Calculated properties

Within r2SCAN+rVV10, K3TiSe3 [P21/c] (remark: the magnetic order is undecided) is found to have a max. atomic moment of 0.15 Bohr magnetons, a volume magnetization μ0M of 0.00 T and an energy gain of the FM state over the most stable alternative spin configuration of 0.0 meV per magnetic atom. monoclinic CaLaCrMoO6 [Pc, no. 7] was studied in HSE06, where its max. atomic moment equals 2.36 Bohr magnetons, its volume magnetization μ0M equals 0.10 T and its energy gain of the FM state over the most stable alternative spin configuration equals -66 meV per magnetic atom. Within r2SCAN, tetragonal LiTi2VN4 [I-4m2, no. 119] is found to have a max. atomic moment of 0.86 Bohr magnetons, a volume magnetization μ0M of 0.00 T and a modulus of the electron spin polarization P(EF) of 0.00 %. MgMnTe2 [P-4m2] was studied in r2SCAN, where its max. atomic moment equals 4.38 Bohr magnetons, its volume magnetization μ0M equals 0.00 T and its energy gain of the FM state over the most stable alternative spin configuration equals -54 meV per magnetic atom. Within r2SCAN, tetragonal TbMnSi [P4/nmm, no. 129] (remark: 4f moments left out) is found to have a max. atomic moment of 3.61 Bohr magnetons, a volume magnetization μ0M of 0.00 T, a modulus of the electron spin polarization P(EF) of 0.00 % and an energy gain of the FM state over the most stable alternative spin configuration of -176 meV per magnetic atom. As measured, it has an ordered moment of 8.45 μB (for Tb, 2 K, neutron powder diffraction). Mn2GaTaO6 [R3] was studied in r2SCAN+U, where its max. atomic moment equals 4.18 Bohr magnetons, its volume magnetization μ0M equals 0.00 T and its energy gain of the FM state over the most stable alternative spin configuration equals -17 meV per magnetic atom. trigonal Co2Rh3 [P-3m1, no. 164] was studied in r2SCAN, where its max. atomic moment equals 2.21 Bohr magnetons, its volume magnetization μ0M equals 0.00 T, its modulus of the electron spin polarization P(EF) equals 0.00 % and its energy gain of the FM state over the most stable alternative spin configuration equals -8 meV per magnetic atom. monoclinic AuRuO3 [C2/m, no. 12] was studied in r2SCAN, where its max. atomic moment equals 1.21 Bohr magnetons, its volume magnetization μ0M equals 0.00 T, its modulus of the electron spin polarization P(EF) equals 0.00 % and its energy gain of the FM state over the most stable alternative spin configuration equals -93.7 meV per magnetic atom. hexagonal CaMnFeO4 [P-6, no. 174] was studied in r2SCAN+U, where its max. atomic moment equals 3.93 Bohr magnetons, its volume magnetization μ0M equals 0.15 T and its energy gain of the FM state over the most stable alternative spin configuration equals -76 meV per magnetic atom. Within r2SCAN+U, Ca7Cu17O24 [Pmm2] is found to have a max. atomic moment of 0.69 Bohr magnetons, a volume magnetization μ0M of 0.00 T and an energy gain of the FM state over the most stable alternative spin configuration of -106 meV per magnetic atom. Within r2SCAN, L21 Co2TaAl is found to have a max. atomic moment of 1.18 Bohr magnetons, a volume magnetization μ0M of 0.45 T, a modulus of the electron spin polarization P(EF) of 100 % and an energy gain of the FM state over the most stable alternative spin configuration of 131 meV per magnetic atom. Experimentally, Co2TaAl (Fm-3m) has an ordered moment of 0.75 μB (for Co) and a saturation moment per atom of 0.375 μB (L2_1). Within r2SCAN, T′-La2CuO4 [I4/mmm, no. 139] is found to have a max. atomic moment of 0.48 Bohr magnetons, a volume magnetization μ0M of 0.00 T and an energy gain of the FM state over the most stable alternative spin configuration of -41 meV per magnetic atom. Experiment gives La2CuO4 (Cmce) an ordered moment of 0.5 μB (for Cu, approximate). rhombohedral CaCu3MnTc3O12 [R-3, no. 148] was studied in r2SCAN+U, where its max. atomic moment equals 2.85 Bohr magnetons, its volume magnetization μ0M equals 0.17 T, its modulus of the electron spin polarization P(EF) equals 100 % and its energy gain of the FM state over the most stable alternative spin configuration equals -15.4 meV per magnetic atom. monoclinic CuCo(SCN)4 [P2/m, no. 10] was studied in r2SCAN+rVV10 (remark: the magnetic order is undecided), where its max. atomic moment equals 0.94 Bohr magnetons, its volume magnetization μ0M equals 0.10 T and its energy gain of the FM state over the most stable alternative spin configuration equals -2 meV per magnetic atom. monoclinic RbFeTi3O8 [Cm, no. 8] was studied in r2SCAN+U, where its max. atomic moment equals 3.97 Bohr magnetons, its volume magnetization μ0M equals 0.00 T and its energy gain of the FM state over the most stable alternative spin configuration equals -3 meV per magnetic atom. Within r2SCAN+U+rVV10, monoclinic Ta2MoO7 [Cm, no. 8] (remark: the magnetic order is undecided) is found to have a max. atomic moment of 1.08 Bohr magnetons, a volume magnetization μ0M of 0.06 T and an energy gain of the FM state over the most stable alternative spin configuration of -15 meV per magnetic atom. Within r2SCAN, Sc4Cu2O [I4/mmm] (remark: the magnetic order is undecided) is found to have a max. atomic moment of 0.08 Bohr magnetons, a volume magnetization μ0M of 0.08 T, a modulus of the electron spin polarization P(EF) of 30 % and an energy gain of the FM state over the most stable alternative spin configuration of 1 meV per magnetic atom. hexagonal MgVCr2C2 [P63/mmc, no. 194] was studied in r2SCAN, where its max. atomic moment equals 1.65 Bohr magnetons, its volume magnetization μ0M equals 0.00 T, its modulus of the electron spin polarization P(EF) equals 0.00 % and its energy gain of the FM state over the most stable alternative spin configuration equals -6 meV per magnetic atom. Within HSE06, rhombohedral MgFeGe2O6 [R3, no. 146] is found to have a max. atomic moment of 3.40 Bohr magnetons, a volume magnetization μ0M of 0.00 T and an energy gain of the FM state over the most stable alternative spin configuration of -2 meV per magnetic atom. Within r2SCAN+U, Mg2VO3 [C2/m] is found to have a max. atomic moment of 2.19 Bohr magnetons, a volume magnetization μ0M of 0.00 T and an energy gain of the FM state over the most stable alternative spin configuration of -202 meV per magnetic atom. Within r2SCAN+rVV10, CrH3 [R-3c] is found to have a max. atomic moment of 2.17 Bohr magnetons, a volume magnetization μ0M of 0.00 T and an energy gain of the FM state over the most stable alternative spin configuration of -171.6 meV per magnetic atom.